Computed values

Within HSE, magnesium manganese rhenium nitride (Mg2MnReN4) (space group I-42m, tetragonal) is found to have a calculated Eg^dir of 0.85 eV. Positive charge carriers (holes) in GeSi7 (space group P-43m, cubic) was studied in HSE06 with spin–orbit coupling, where its Seebeck coefficient at 900 K and a carrier concentration of 1e+18 cm⁻³ equals 610 uV/K, its Seebeck coefficient at 900 K and a carrier concentration of 1e+19 cm⁻³ equals 452 uV/K, its Seebeck coefficient at 900 K and a carrier concentration of 1e+20 cm⁻³ equals 259 uV/K and its Seebeck coefficient at 900 K and a carrier concentration of 1e+21 cm⁻³ equals 97 uV/K. A chlorine atom occupying an oxygen lattice site in magnesium zinc oxide (Mg2ZnO3) (space group Cmc2_1, orthorhombic) (site 4a at 0 0.33 0.89, in the growth that favours it most) was studied in r2SCAN with HSE06 band edges, where its E_form at the VBM (q = +1) equals -1.76 eV and its E_form at the VBM (q = 0) equals 2.42 eV. Al2CS (space group I-42d, tetragonal) was studied in r²SCAN, where its electron DOS effective mass equals 0.34 m_0, its Nc at 300 K equals 5.1e+18 per cm³, its energy separation between the two lowest conduction bands equals 1.83 eV, its hole effective mass mh* equals 0.85 m_0, its hole density-of-states effective mass equals 3.0 m_0 and its effective valence band density of states (300 K) equals 1.3e+20 per cm³. Pr5Ru3Al2 (space group I213) was studied in r²SCAN, where its shortest Ru–Al distance equals 2.62 Å and its shortest Pr–Ru distance equals 2.81 Å. platinum lead telluride (Pt3Pb2Te2) (space group Pmmn, orthorhombic) was studied in r²SCAN, where its median-to-maximum ratio of the plasma frequencies along the three principal axes equals 0.96, its planar-surface αs equals 51 %, its T_vis (daylight, 10 nm thick film) equals 31 %, its plasmonic figure of merit −ε′/ε″ at 633 nm equals 0.00, its reflectance (633 nm) equals 45 % and its 633 nm reflectivity contrast between light polarizations equals 7 points. MnIBr2 (space group Cm, monoclinic) was studied in r2SCAN+U+rVV10, where its D(EF) with spin-orbit interaction equals 0.59 per eV per atom. thallium vanadium chloride (TlVCl3) (space group P6_3/mmc, hexagonal) was studied in r2SCAN+U+rVV10, where its Tl-site Vzz equals 5.20 ×10²¹ V/m², its thallium electric field gradient (EFG) asymmetry parameter equals 0.00, its V-site Vzz equals -0.29 ×10²¹ V/m², its vanadium electric field gradient (EFG) asymmetry parameter equals 0.00, its magnitude of the V quadrupole coupling constant equals 0.359 MHz and its highest nuclear quadrupole resonance frequency of vanadium equals 0.077 MHz. LaPO4 (space group P21/c) (at 300 K) was studied in r²SCAN, where its median mean free path (MFP) of heat-conducting phonons equals 20 nm, its median vg (heat carriers) equals 2.7 km/s and its median relaxation time τ of the heat carriers equals 6.3 ps. Within r²SCAN, Ca2N2I (space group C2/c, monoclinic) is found to have a net magnetization of 0.00 μ_B/atom. Be2Zn5S4Se3 (space group R3m, rhombohedral) was studied in B3LYP, where its calculated minimum direct band gap equals 3.163 eV. Within r²SCAN, BNbO4 (space group I-4) is found to have a calculated band gap Eg of 4.96 eV. Within GGA-PBEsol, Ga5As2Sb3 (space group R3m, rhombohedral) (+0.75% biaxial strain in the (0001) plane) is found to have a DOS near EF (about ±0.2 eV) of 0.041 states/eV per atom, an energy relative to the unstrained structure of 1.029 meV per atom and a half-trace of the in-plane stress tensor (compression negative) of 0.919 GPa. Within r²SCAN, InNb2O6 (space group C2/m) is found to have a K0 of 86 GPa. szomolnokite (FeSO4·H2O) (space group C2/c, monoclinic) was studied in r2SCAN+rVV10, where its K0 equals 57 GPa. Experimentally, it has a bulk modulus of 45.2 GPa (high-pressure XRD). Within AM05, Zr2Au4Mg3 intermetallic (space group P-3m1, trigonal) is found to have a DOS near EF (about ±0.2 eV) of 0.487 states/eV per atom.